Laboratory data

By experiment, one obtains for ZnIn2Se4 (defect chalcopyrite, I-4, 14 atoms per cell, 298 K) a cell volume V of 372 Å³.
By experiment, one obtains for MoBe2 (MgZn2 type, P63/mmc, Z = 4) a cell volume V of 125 Å³.
By experiment, one obtains for Ba2RuO4 (K2NiF4 type, I4/mmm, 14 atoms per cell, powder, synthesised at 65 kbar and 1200 C, x-ray diffraction) a cell volume V of 214 Å³.
Measurements on H6C5S5Br2 (P-1, 36 atoms per cell, 150 K, diffraction) yield a cell volume V of 568 Å³.
Measurements on CsTe2O6 (R-3m, hexagonal axes, Z = 6, 298 K, neutron powder diffraction) yield a cell volume V of 840 Å³.
By experiment, one obtains for CsCdP3O9 (Pnma, 56 atoms per cell, diffraction) a cell volume V of 908 Å³.
Measurements on H6C2SO (P21/c, Z = 4, 2 K, diffraction) yield a cell volume V of 394 Å³.
By experiment, one obtains for Dy2O3 (D5_3 (bixbyite type), Ia-3, Z = 16) a cell volume V of 1200 Å³.
By experiment, one obtains for PrCd2 (P-3m1, 3 atoms per cell, diffraction) a cell volume V of 76 Å³.
Measurements on UB4 (P4/mbm, 20 atoms per cell, diffraction) yield a cell volume V of 199 Å³.
Measurements on CrSe (NiAs type, P63/mmc, 4 atoms per cell) yield a cell volume V of 72 Å³.
Measurements on La3InN (Pm-3m, Z = 1, single crystal, single-crystal diffraction) yield a cell volume V of 133 Å³.
By experiment, one obtains for CaAl2 (Cu2Mg type, Fd-3m, 24 atoms per cell) a cell volume V of 519 Å³.
By experiment, one obtains for AlH3 (α, R-3c, hexagonal axes, 24 atoms per cell) a cell volume V of 202 Å³.
Measurements on InBi (P4/nmm, 4 atoms per cell) yield a cell volume V of 120 Å³.
By experiment, one obtains for K2Ag4Se3 (C2/m, Z = 4, diffraction) a cell volume V of 889 Å³.
By experiment, one obtains for LiYbS2 (α-NaFeO2 type, R-3m, hexagonal axes, Z = 3, X-ray diffraction) a cell volume V of 237 Å³.
By experiment, one obtains for C2H4ON2 (P-1, Z = 4, 100 K, diffraction) a cell volume V of 321 Å³.
By experiment, one obtains for CeN (NaCl type, Fm-3m, 8 atoms per cell) a cell volume V of 126 Å³.
Measurements on MnCO3 (rhodochrosite, R-3c, hexagonal axes, Z = 6) yield a cell volume V of 302 Å³.
Measurements on Zr6RuBi2 (hexagonal Zr6CoAl2-type, P-62m, 9 atoms per cell, 300 K, powder XRD) yield a cell volume V of 200 Å³.
Measurements on Sc2C (R-3m, hexagonal axes, Z = 3, 295 K, powder X-ray diffraction) yield a cell volume V of 158 Å³.
Measurements on Ba2CrNbO6 (Fm-3m, 40 atoms per cell, powder, Rietveld refinement) yield a cell volume V of 523 Å³.
By experiment, one obtains for Na3Hg (α, Na3As type, P63/mmc, Z = 2) a cell volume V of 251 Å³.